NaCl-type RbBr
functional: PBE
mean linear thermal expansion coefficient at 300 K: 43.98 10⁻⁶/K
mean Grüneisen parameter at 300 K: 1.651
heat capacity at constant pressure at 300 K: 52.70 J/(mol K)
entropy at 298.15 K: 111.62 J/(mol K)
experiment: linear thermal expansion coefficient = 36.9 10⁻⁶/K (NaCl structure, 300 K, X-ray), Grüneisen parameter = 1.47 (300 K), heat capacity = 52.8 J/(mol K) (298.15 K), standard entropy = 108.3 J/(mol K) (298.2 K, heat capacity integration)

O3-NaScO2 (R-3m, rhombohedral)
functional: PET-OMAD-S (machine-learned potential)
lowest optical phonon at the zone centre (negative if imaginary): 162.9 cm⁻¹
mean linear thermal expansion coefficient at 300 K: 13.84 10⁻⁶/K
thermal expansion coefficient across the c axis at 300 K: 11.76 10⁻⁶/K
thermal expansion coefficient along the c axis at 300 K: 18.00 10⁻⁶/K
mean Grüneisen parameter at 300 K: 1.448
heat capacity at constant pressure at 300 K: 82.32 J/(mol K)

tetragonal CuRh2O4 (I4_1/amd, tetragonal), double counting: following, kelvin: 600
functional: PBEsol+DMFT at 600 K
magnetic ions' share of the states at the poorer edge of the gap by DMFT, taken as 0 if there is no gap or a wide band sets it: 0.0 %
electronic heat capacity coefficient by DMFT: 20.3 mJ/(mol K²)

rhombohedral La2CoMnO6 (R-3, rhombohedral)
functional: PBEsol, harmonic, at constant volume
harmonic heat capacity at 298 K by PBEsol: 203 J/(mol K)

tetragonal BaLaAl2O6 (P4/mmm, tetragonal)
functional: r2SCAN, harmonic, at constant volume
harmonic heat capacity at 298 K by r2SCAN: 197 J/(mol K)

cubic La5Ru3Al2 (I2_13, cubic)
functional: PBEsol, quasi-harmonic to first order, at constant pressure, with the electrons' part, if any
heat capacity at constant pressure at 300 K by PBEsol: 248 J/(mol K)

trigonal ZrTiTe4 (P-3m1, trigonal)
functional: r2SCAN+rVV10, harmonic
ratio of the lowest phonon gap's upper edge to its lower (1 if there is no gap) by r2SCAN: 1
zero-point energy by r2SCAN: 22.6 meV per atom
vibrational entropy at 298 K by r2SCAN: 244.2 J/(mol K)
harmonic heat capacity at 298 K by r2SCAN: 144.6 J/(mol K)

fcc La (Fm-3m)
functional: PBE
heat capacity at constant pressure at 300 K: 26.09 J/(mol K)
entropy at 298.15 K: 58.45 J/(mol K)
experiment: La (P63/mmc): heat capacity = 26.15 J/(mol K) (polycrystal, 298.15 K, drop calorimetry); La (hexagonal, P63/mmc): standard entropy = 56.9 J/(mol K) (298 K)